Table 7. First ionization energy of some elements
Element	IE (eV)
No	6.63
Lr	4.96